First-principles data

crystal; symmetry; functional; result; measured
Sr2NiF8; C2/m; r2SCAN+U; "magnitude of e²qQ/h at the Ni site 22.0 MHz; highest nuclear quadrupole resonance frequency of nickel 11.0 MHz"; -
F6 Nb1 Sr1; C2; r2SCAN; "magnitude of e²qQ/h at the Nb site 84.7 MHz; highest nuclear quadrupole resonance frequency of niobium 14.1 MHz"; -
Ni2 Pd2 Pt1; Immm; r2SCAN; "magnitude of e²qQ/h at the Pd site 13.8 MHz; highest nuclear quadrupole resonance frequency of palladium 3.99 MHz"; -
Cl6 Cu2 In1 K1; R-3; r2SCAN+rVV10; "magnitude of e²qQ/h at the Cu site 55.1 MHz; highest nuclear quadrupole resonance frequency of copper 27.5 MHz; principal EFG component Vzz at the In site 0.116 ×10²¹ V/m²; indium electric field gradient (EFG) asymmetry parameter 0.00; magnitude of e²qQ/h at the In site 2.16 MHz; highest nuclear quadrupole resonance frequency of indium 0.360 MHz"; -
In1 Ni2 Sn4 Y4; C2/m; r2SCAN; "magnitude of e²qQ/h at the In site 156 MHz; highest nuclear quadrupole resonance frequency of indium 25.7 MHz"; -
Zr3Pt3ZnAl2; Amm2; r2SCAN; "magnitude of e²qQ/h at the Al site 2.21 MHz; highest nuclear quadrupole resonance frequency of aluminum 0.632 MHz"; -
Bi2 Mo1 Ti6; P-62m; r2SCAN; "magnitude of e²qQ/h at the Bi site 154 MHz; highest nuclear quadrupole resonance frequency of bismuth 25.7 MHz"; -
Co1 Cs2 Pd2 Se4; Fmmm; r2SCAN+rVV10; "magnitude of e²qQ/h at the Co site 115 MHz; highest nuclear quadrupole resonance frequency of cobalt 23.5 MHz; principal EFG component Vzz at the Se site -8.33 ×10²¹ V/m²; selenium electric field gradient (EFG) asymmetry parameter 0.69"; -
Br4 C6 Na1 O2; P2₁/c; r2SCAN+rVV10; "magnitude of e²qQ/h at the O site 9.69 MHz; highest nuclear quadrupole resonance frequency of oxygen 2.84 MHz"; -
Cs1 Hg1 Sb1 Te3; Cmc2₁; r2SCAN+rVV10; "magnitude of e²qQ/h at the Sb site 36.0 MHz; highest nuclear quadrupole resonance frequency of antimony 10.6 MHz"; -
Au6 In2 Ti1; C2/m; r2SCAN; "magnitude of e²qQ/h at the In site 147 MHz; highest nuclear quadrupole resonance frequency of indium 23.5 MHz"; -
Ca1 Cl1 Mn1 O2; C2/m; r2SCAN+U; "magnitude of e²qQ/h at the Mn site 20.8 MHz; highest nuclear quadrupole resonance frequency of manganese 6.25 MHz; principal EFG component Vzz at the Cl site -2.01 ×10²¹ V/m²; chlorine electric field gradient (EFG) asymmetry parameter 0.76; magnitude of e²qQ/h at the Cl site 3.97 MHz; highest nuclear quadrupole resonance frequency of chlorine 2.17 MHz"; -
VPd2Pt9; P4/mmm; r2SCAN; "magnitude of e²qQ/h at the Pd site 26.8 MHz; highest nuclear quadrupole resonance frequency of palladium 8.05 MHz"; -
Ba2NiPtO6; P-3m1; r2SCAN+U; "magnitude of e²qQ/h at the Ni site 15.8 MHz; highest nuclear quadrupole resonance frequency of nickel 7.92 MHz; principal EFG component Vzz at the O site -13.3 ×10²¹ V/m²; oxygen electric field gradient (EFG) asymmetry parameter 0.15; magnitude of e²qQ/h at the O site 8.26 MHz; highest nuclear quadrupole resonance frequency of oxygen 2.47 MHz"; -
Ba2 Ga4 Ge1 Pd3; P-4m2; r2SCAN; "magnitude of e²qQ/h at the Ge site 53.7 MHz; highest nuclear quadrupole resonance frequency of germanium 8.95 MHz"; -
Gd1 La3 O1; Pm-3m; r2SCAN+rVV10; "magnitude of e²qQ/h at the O site 0.054 MHz; highest nuclear quadrupole resonance frequency of oxygen 0.016 MHz"; -
RuSn6Bi2; P-62m; r2SCAN+rVV10; "magnitude of e²qQ/h at the Bi site 248 MHz; highest nuclear quadrupole resonance frequency of bismuth 41.4 MHz"; -
F1 Mn1 O4 S1; C2/c; r2SCAN+U; "magnitude of e²qQ/h at the S site 2.90 MHz; highest nuclear quadrupole resonance frequency of sulfur 1.46 MHz; principal EFG component Vzz at the F site 14.6 ×10²¹ V/m²; fluorine electric field gradient (EFG) asymmetry parameter 0.28"; -
Os1 Pt1 Sb2 Zr2; I-42d; r2SCAN; "magnitude of e²qQ/h at the Sb site 106 MHz; highest nuclear quadrupole resonance frequency of antimony 28.9 MHz"; -
Al1 Np3 O12 Rb2; C2/m; r2SCAN+U; "magnitude of e²qQ/h at the Al site 1.45 MHz; highest nuclear quadrupole resonance frequency of aluminum 0.424 MHz"; -
BaBi2Sb; P4/mmm; r2SCAN+rVV10; "magnitude of e²qQ/h at the Bi site 589 MHz; highest nuclear quadrupole resonance frequency of bismuth 98.1 MHz; principal EFG component Vzz at the Sb site 30.8 ×10²¹ V/m²; antimony electric field gradient (EFG) asymmetry parameter 0.00; magnitude of e²qQ/h at the Sb site 405 MHz; highest nuclear quadrupole resonance frequency of antimony 122 MHz"; -
alpha-lithium gallium oxide; R-3m; r2SCAN; "magnitude of e²qQ/h at the Ga site 6.61 MHz; highest nuclear quadrupole resonance frequency of gallium 3.31 MHz; principal EFG component Vzz at the O site -2.15 ×10²¹ V/m²; oxygen electric field gradient (EFG) asymmetry parameter 0.00; magnitude of e²qQ/h at the O site 1.33 MHz; highest nuclear quadrupole resonance frequency of oxygen 0.400 MHz"; LiGaO2 (Pna21): quadrupole coupling = 6.17 MHz (for Ga, for ⁶⁹Ga, by solid-state NMR, on a powder)
C₁₈H₉BBrF₂N₃; P-1; r2SCAN+rVV10; "magnitude of e²qQ/h at the Br site 549 MHz; highest nuclear quadrupole resonance frequency of bromine 275 MHz"; -
Mg6GaAl2; C2/c; r2SCAN; "magnitude of e²qQ/h at the Al site 2.89 MHz; highest nuclear quadrupole resonance frequency of aluminum 0.803 MHz"; -
Mg1 Pd8 Sb2; Immm; r2SCAN; "magnitude of e²qQ/h at the Sb site 42.0 MHz; highest nuclear quadrupole resonance frequency of antimony 11.3 MHz"; -
Ni2 Se6 Ta1; C2/m; r2SCAN+rVV10; "magnitude of e²qQ/h at the Ta site 970 MHz; highest nuclear quadrupole resonance frequency of tantalum 196 MHz"; -
Al4 Ba1 Zn3; P4/mmm; r2SCAN; "magnitude of e²qQ/h at the Al site 3.62 MHz; highest nuclear quadrupole resonance frequency of aluminum 1.09 MHz"; -
Mg1 O6 Pt1 Sc2; R-3; r2SCAN; "magnitude of e²qQ/h at the Sc site 32.8 MHz; highest nuclear quadrupole resonance frequency of scandium 7.02 MHz; principal EFG component Vzz at the O site 10.8 ×10²¹ V/m²; oxygen electric field gradient (EFG) asymmetry parameter 0.14; magnitude of e²qQ/h at the O site 6.66 MHz; highest nuclear quadrupole resonance frequency of oxygen 1.99 MHz"; -
AgSbSBr2; Cmcm; r2SCAN+rVV10; "magnitude of e²qQ/h at the Br site 138 MHz; highest nuclear quadrupole resonance frequency of bromine 73.6 MHz"; -
Cs1 F1 H2 Sr1; P4/mmm; r2SCAN; "magnitude of e²qQ/h at the Sr site 26.2 MHz; highest nuclear quadrupole resonance frequency of strontium 4.37 MHz; principal EFG component Vzz at the H site 0.35 ×10²¹ V/m²; hydrogen electric field gradient (EFG) asymmetry parameter 0.01; magnitude of e²qQ/h at the H site 0.024 MHz; highest nuclear quadrupole resonance frequency of hydrogen 0.018 MHz"; -
MgMn5Ti(PO4)6; P1; r2SCAN+U; "magnitude of e²qQ/h at the Ti site 13.3 MHz; highest nuclear quadrupole resonance frequency of titanium 2.67 MHz"; -
Mg6 Sc2 Zr1; P6/mmm; r2SCAN; "magnitude of e²qQ/h at the Mg site 5.38 MHz; highest nuclear quadrupole resonance frequency of magnesium 1.58 MHz; principal EFG component Vzz at the Zr site -4.41 ×10²¹ V/m²; zirconium electric field gradient (EFG) asymmetry parameter 0.00; magnitude of e²qQ/h at the Zr site 18.7 MHz; highest nuclear quadrupole resonance frequency of zirconium 5.62 MHz"; -